{"formula": "GaMg2Rh2", "sg": "P4/mbm", "xc": "DFT-r2SCAN", "interband ε_2 at 3 eV": 14, "interband ε_2 at 5 eV": 7.9}
{"formula": "Tl4NpO5", "sg": "I4/m", "xc": "r2SCAN+rVV10", "magnetic moment per atom [μ_B/atom]": 0.00}
{"formula": "La2WO6", "sg": "Pmn21", "case": "Zr on La's site, site 2a at 0 0.04 0", "xc": "r2SCAN with HSE06 band edges", "remark": "further charges may be stable", "ZPL (h⁺ capture at q = 0) [eV]": 3.43, "E_rel (h⁺ capture at q = 0) [eV]": 0.96, "average phonon energy ⟨ħω⟩ for hole trapping at a defect of charge 0 [meV]": 72, "lower-bound estimate of the Huang–Rhys parameter S for hole trapping in charge state 0": 13.3, "classical hole capture barrier from the configuration coordinate diagram (initial charge 0) [eV]": 1.59, "emission peak energy for radiative hole capture in charge state 0 [eV]": 2.47}
{"formula": "CaO5Ti2", "sg": "Pbam", "case": "calcium interstitial (Ca_i)", "xc": "DFT-HSE06", "remark": "further charges may be stable", "double donor level (2+/+) above E_v [eV]": 3.77, "double donor level (2+/+) below E_c [eV]": 0.53}
{"formula": "B5CuO10Tm", "sg": "Ibam", "case": "at 300 K", "xc": "DFT-r2SCAN", "phonon frequency below which 50% of the heat is carried for a grain size of 100 nm [cm-1]": 99, "phonon frequency below which 90% of the heat is carried for a grain size of 100 nm [cm-1]": 483}
{"formula": "AgRh5S8", "sg": "F-43m", "xc": "DFT-r2SCAN", "remark": "metallic, and in good metals electrons carry most of the heat", "bulk-to-shear modulus ratio": 4.23, "P-wave velocity V_P [km s⁻¹]": 5.12, "sound velocity v_T (shear mode) [km s⁻¹]": 2.17, "average elastic wave velocity v_m [km s⁻¹]": 2.45, "Debye temperature [K]": 280, "minimum lattice contribution to the thermal conductivity [W/(m·K)]": 0.77}
{"formula": "BC3F5K", "sg": "P21/c", "xc": "r2SCAN+SOC", "spin-orbit-induced spin splitting in the valence band [meV]": 0.00, "spin-splitting parameter α of the valence band [eV Å]": 0.00, "conduction band spin-splitting energy [meV]": 0.00, "coefficient α of the linear-in-k spin splitting in the conduction band [eV Å]": 0.00}
{"formula": "amorphous Al-B-Ca-Si-O (cation ratio Al:B:Ca:Si = 44:31:17:8)", "xc": "r2SCAN+rVV10", "remark": "a learned potential made the glass", "longitudinal sound velocity v_l [km s⁻¹]": 6.28, "transverse sound velocity v_t [km s⁻¹]": 3.38}
{"formula": "Au2S", "sg": "Pn-3m", "case": "(100) surface, ending in half a plane of Au over S, from the bulk band edges", "xc": "DFT-HSE06", "VBM depth below vacuum [eV]": 6.97}
{"formula": "Hg6SSe2Te3", "sg": "P1", "case": "substitutional phosphorus on the tellurium site (P_Te) (site 1 of 3), 1 in 9", "xc": "DFT-PBEsol", "substitutional energy [eV]": 0.78}
{"formula": "O12Rb2RuTe3", "sg": "R-3m", "xc": "DFT-HSE06", "calculated VBM–CBM gap [eV]": 2.25}
{"formula": "MgS8Y6", "sg": "Fm-3m", "xc": "DFT-r2SCAN", "formation energy per atom [eV/atom]": -2.26}
{"formula": "CdCu2GeSSe3", "sg": "Cm", "xc": "DFT-r2SCAN", "magnitude of e²qQ/h at the S site [MHz]": 19.5, "highest nuclear quadrupole resonance frequency of sulfur [MHz]": 9.77}
{"formula": "Fe3O2(BO3)", "sg": "Pbam", "xc": "DFT-HSE06", "highest Fe on-site moment magnitude within atom-centered spheres [μB]": 4.01, "measured": "Fe3O2(BO3) (low-temperature charge-ordered ludwigite, doubled c, Pnma): ordered moment 4 μB (for Fe, 10 K, neutron powder diffraction)"}
{"formula": "HfSc", "sg": "Pmmn", "xc": "DFT-r2SCAN", "second-order elastic constant C44 [GPa]": 46.0, "second-order elastic constant C55 [GPa]": 45.9, "second-order elastic constant C66 [GPa]": 41.1}
{"formula": "Bi3La4N2Sr2", "sg": "I4/mmm", "xc": "r2SCAN+rVV10", "maximum ρλ over the transport axes [×10⁻¹⁶ Ω m²]": 859}